Computed values

Crystal  Symmetry  Case  Method  Result  expt.
orthorhombic Cl1 I1 N2 Zr2  Pmm2, No. 25  -  r2SCAN+rVV10  density-of-states mass of the electrons 1.38 mₑ; electron mass in the lightest direction 0.33 mₑ; electrons' distance to the next band at their edge 1.37 eV; density-of-states mass of the holes 3.38 mₑ; hole mass in the lightest direction 0.19 mₑ; hole mass in the heaviest direction 47.94 mₑ  -
hexagonal Co2 La1  P6/mmm, No. 191  -  r²SCAN  density 7.19 g/cm³; cohesive energy 4.46 eV/atom; states at Fermi level 0.28 per eV per atom  -
tetragonal Al2 In1 Y1  P4/mmm, No. 123  -  GGA-PBEsol  phonon-limited resistivity at 300 K along the best direction 9.03 μΩ cm; ratio of the highest to the lowest resistivity by direction 1.24; phonon-limited resistivity at 77 K by Ziman's formula 1.44 μΩ cm; rise of the phonon-limited resistivity with temperature at 300 K 0.37 % per K; Drude lifetime of the electrons at 300 K 13.5 fs; plasma energy in PBEsol 5.93 eV  -
tetragonal Ru2 Si2 Sr1  I4/mmm, No. 139  -  r²SCAN  density 6.26 g/cm³; energy above competing phases 23 meV/atom; cohesive energy 5.48 eV/atom; states at Fermi level 0.36 per eV per atom  -
rock-salt CsCl  -  -  r²SCAN  density 3.25 g/cm³; cohesive energy 3.23 eV/atom  density = 3.23 g/cm³ (halite type, high-temperature phase); CsCl (Pm-3m): cohesive energy = 153.1 kcal/mol, or 3.32 eV per atom
tetragonal Mg1 Os1 Si1  P4/nmm, No. 129  -  GGA-PBEsol  resistivity at 300 K of a square wire 8 nm wide 28.4 μΩ cm  -
rhombohedral In3 Lu2 Sn3  R-3m, No. 166  -  r2SCAN+rVV10  formation energy -0.39 eV per atom  -
tetragonal Ge1 V1 W1  I4mm, No. 107  -  SevenNet-l3i5 (machine-learned potential)  lowest optical phonon at the zone centre (negative if imaginary) 120.8 cm⁻¹  -
ScZn9Sb2  P321  -  r2SCAN+rVV10  highest plasma frequency of any direction 5.00 eV; difference between the highest and the lowest plasma frequency 0.14 eV  -
NaCl-type SrSe  -  -  DFT-LDA  electron effective mass 0.37 electron masses  -
fluorite-type LuH2  Fm-3m  -  GGA-PBEsol  volume 10.2 Å³ per atom  volume = 10.62 Å³/atom (diffraction)
spinel CdMn2O4  -  -  a Pourbaix diagram (r2SCAN+U, with tabulated energies of ions and oxides)  largest share of its atoms other than O and H that dissolve or leave as gas at pH 14 from 0.6 to 1.5 V 100 %; volume of the solids with oxygen that it turns into where it is least stable at pH 14 from 0.6 to 1.5 V, over its own 0.0; largest driving force to decompose in water at pH 14 from 0.6 to 1.5 V 0.31 eV per atom  -
CaThPt2Sb2  P-4m2  -  HSE  calculated band gap 0.47 eV  -
α-GeSe  -  two-dimensional crystal, 2 layers thick  rev-vdW-DF2  cleavage energy 0.50 J/m²  -
monoclinic Ga1 O6 Rb1 Sn2  C2/m, No. 12  -  an optimally tuned hybrid (PBE-based, with a spin-orbit correction)  calculated excess of the least direct gap over the band gap, by the optimally tuned hybrid 0.05 eV  -
rock-salt PbSe  Fm-3m, No. 225  (001)-plane biaxial strain: -2.4%  DFT-LDA  lowest optical phonon at the zone centre (negative if imaginary) 30.33 cm⁻¹  -